Ca₆CoNiTi₂O₁₂ (No. 155) was studied in DFT (PBEsol), where its net magnetic moment μ equals 0.2 Bohr magnetons per atom.
Within DFT (r2SCAN), ZrNiBe (No. 62) is found to have a shear modulus of elasticity of 63 GPa and an E of 164 GPa.
PdBi (No. 194) was studied in DFT (PBEsol) (remark: without LO-TO splitting), where its highest phonon wavenumber at q = 0 (without LO–TO splitting) equals 184 cm-1.
LaPtGe (No. 109) was studied in DFT (PBEsol), where its electron-phonon resistivity at room temperature along the direction of highest conductivity equals 132.07 micro-ohm cm, its resistivity anisotropy ρ_max/ρ_min equals 1.05, its phonon-limited electrical resistivity at 77 K from the Ziman formula equals 29.46 micro-ohm cm, its relative temperature coefficient of the electron-phonon resistivity, d(ln ρ)/dT, at room temperature equals 0.342 % per K, its τ_Drude(300 K) equals 4.2 fs and its DFT-PBEsol intraband plasma frequency equals 2.94 eV.
Within DFT (PBEsol), W₂Ta (No. 164) is found to have a lowest Γ-point phonon frequency excluding acoustic modes (imaginary reported as negative) of 152.5 cm-1, a phonon-limited basal-plane resistivity at room temperature of 3.838 micro-ohm cm, a 300 K lattice-scattering resistivity along c of 3.895 micro-ohm cm, a λep of 0.187 and an electronic MFP λe (T = 300 K) of 23.64 nm.
Within r2SCAN+rVV10, YGaS₂ (No. 166) is found to have an electron band mass of 0.66 mₑ.
mercuric bromide (HgBr₂) (No. 60) was studied in r2SCAN+rVV10, where its volume equals 32 Å³ per atom. In the lab, HgBr2 (Cmc21) shows a volume of 32.73 Å³/atom (diffraction).
Within hybrid DFT (HSE06), manganese orthoborate (Mn₃(BO₃)₂) (No. 58) is found to have a net magnetic moment μ of 0.0 Bohr magnetons per atom.